DFT results

compound  symmetry  system  experiment  theory  remark  result
Pt$_{2}$IrO$_{6}$  #12  -  -  r²SCAN+rVV10  -  isochoric specific heat at 298 K 0.232 J/(g K)
TbHo$_{3}$S$_{6}$  #11  substitutional N on the S site, site 2e at 0.4 0.25 0.56  -  r²SCAN with HSE06 band edges  further charges may be stable  zero phonon line (electron capture at charge 0) 1.60 eV; relaxation energy (electron capture at charge 0) 0.68 eV; mean phonon energy (electron capture at charge 0) 28 meV; lower bound on the Huang Rhys factor (electron capture at charge 0) 24.4; classical barrier to nonradiative capture (electron capture at charge 0) 0.31 eV; emission peak if radiative (electron capture at charge 0) 0.92 eV
C2H3Cl3  Pnma  -  -  r²SCAN+rVV10  -  energy above hull 167 meV/atom; cohesive energy 3.60 eV/atom; density 1.79 g/cm³
Ba$_{2}$Bi$_{2}$O$_{7}$  #74  substitutional F on the O site, site 8h at 0 0.09 0.29, in equilibrium with the phases into which the crystal would decompose  -  r²SCAN with HSE06 band edges  further charges may be stable  formation energy with Fermi level at valence band top (charge +1) -1.18 eV
Rh$_{3}$AuAl$_{4}$  #123  -  -  DFT-r2SCAN  -  computed band gap 0.00 eV
Ga$_{2}$AlN$_{3}$  #44  -  -  DFT-HSE06  -  volume 11.0 Å³/atom
Ti$_{3}$Cu  #123  -  a = 4.16, c = 3.59 Å (CuTi3 type)  DFT-r2SCAN  -  lattice constant a 2.887 Å; lattice constant c 7.527 Å; density 5.482 g/cm³; mean distance to the nearest neighbour 2.735 Å; mean distance from Cu to its 12 nearest neighbours 2.757 Å
C$_{13}$H$_{12}$ClNO  #2  -  -  r²SCAN+rVV10  -  volume 9.7 Å³/atom
LiCaAs  #62  -  -  r²SCAN+rVV10  -  volume 20.2 Å³/atom
Pd7Cu4Ag  C2/m  -  -  DFT-r2SCAN  -  states at the Fermi level per eV per atom of its element (Pd 4d) 0.92; states at the Fermi level per eV per atom of its element (Cu 3d) 0.23; states at the Fermi level per eV per atom of its element (Ag 4d) 0.086
Mg$_{6}$In$_{2}$Ga  #189  substitutional Zn on the In site, 1 in 6  -  DFT-r2SCAN  doubtful  density of states within about 0.4 eV of the Fermi level 0.290 states/eV per atom
Sc$_{4}$NTe$_{3}$  #65  -  -  DFT-r2SCAN  -  nearest neighbours (Sc–N) 2.19 Å; nearest neighbours (Sc–Te) 2.85 Å
amorphous InGaZnO4  -  Te on Ga's site, mean over sites  -  DFT-HSE06  this method failed its lab check; a learned potential made the glass; only 3 of 6 sites gave a value  effective correlation energy U (charge +1) 2.67 eV
(010)-oriented Ba$_{8}$NiPdAu$_{2}$ surface  #10  top layer Ba$_{2}$Au, then Ba$_{2}$Pd  -  DFT-r2SCAN  -  work function 2.44 eV
film of Fm-3m Al (100) on P4$_{2}$/ncm AuI (001)  -  -  -  r²SCAN+rVV10  this method failed a lab check: work of separation  work of separation 0.277 J/m²
LaAu6Zn6  Immm  -  -  DFT-r2SCAN  -  states at Fermi level with spin-orbit coupling 0.29 per eV per atom
FrK2Cu3As2  R-3m  -  -  r²SCAN+rVV10 shifted to the HSE06 gap  -  computed onset above band gap 0.11 eV; onset of direct absorption at 10 per μm 2.43 eV; direct absorption at 589 nm 3.3 per μm; efficiency of an ideal solar cell 0.5 μm thick by direct absorption 22.4 %
Ca$_{6}$Co(CN$_{2}$)$_{2}$N$_{3}$  #18  -  -  DFT-r2SCAN  -  net moment 0.00 μB/atom
MgV$_{2}$O$_{4}$  #8  -  -  r²SCAN+U  -  nearest neighbours (V–O) 1.92 Å; nearest neighbours (Mg–O) 1.96 Å
Ga$_{2}$SnSb  #122  -  -  r²SCAN+rVV10  -  field gradient Vzz (Ga) 1.80 ×10²¹ V/m²; field gradient's asymmetry (Ga) 0.29; quadrupole coupling size (Ga) 7.46 MHz; highest NQR line (Ga) 3.78 MHz; field gradient Vzz (Sn) 4.94 ×10²¹ V/m²; field gradient's asymmetry (Sn) 0.00
Cd$_{3}$Hg$_{3}$Se$_{2}$Te$_{4}$  #8  +1.2% uniaxial strain along [010]  -  Stillinger-Weber (force field)  -  lowest optical phonon at the zone centre (negative if imaginary) 40.78 cm⁻¹
(NH$_{4}$)$_{2}$FeF$_{5}$·H$_{2}$O  #60  -  -  r²SCAN+U+rVV10  -  distance to the next valence band of its spin 0.00 eV
CeGa  Cmcm  -  -  DFT (LDA)  -  net moment 0.33 μB/atom
Sb$_{2}$Te$_{2}$S  #62  -  -  r²SCAN+rVV10  -  field gradient Vzz (S) -14.5 ×10²¹ V/m²; field gradient's asymmetry (S) 0.62; quadrupole coupling size (S) 24.3 MHz; highest NQR line (S) 12.9 MHz
monoclinic Fe$_{2}$(SO$_{4}$)$_{3}$  -  -  -  r²SCAN+U  -  mean Bader charge (Fe) 2.10 e; mean Bader charge (S) 4.15 e; mean Bader charge (O) -1.39 e
Ba6SbS4  Cmcm  -  -  r²SCAN+rVV10  -  energy of formation -2.06 eV/atom
CaCuTeO$_{5}$  #15  -  -  r²SCAN+U  -  mean spins with what they induce (Cu) 1 μB
Ca$_{2}$Pt$_{2}$Cd  #71  -  -  DFT-r2SCAN  -  plasma energy (a) 5.7 eV; plasma energy (b) 5.2 eV; plasma energy (c) 4.2 eV
(11-20)-oriented Y$_{3}$Mg$_{3}$IrPd$_{2}$ surface  #189  top layer half a plane of Mg, then 2 Y  -  DFT-r2SCAN  -  work function 2.93 eV
Bi$_{2}$Te$_{3}$  #42  -  Bi2Te3 (R-3m): volume = 33.87 Å³/atom (diffraction)  r²SCAN+D3(BJ)  -  volume 35.9 Å³/atom
FrBrCl  C2/m  -  -  PET-MAD-S 1.6+D3(BJ) (machine-learned potential)  -  bulk modulus 19 GPa
Bi$_{2}$OS$_{2}$  #72  +4.5% shear strain between [100] and [001]  -  DFT-PBEsol  -  lowest optical phonon at the zone centre (negative if imaginary) 46.25 cm⁻¹; mean electronic relative permittivity 14.91; long-wavelength refractive index (mean over directions) 3.861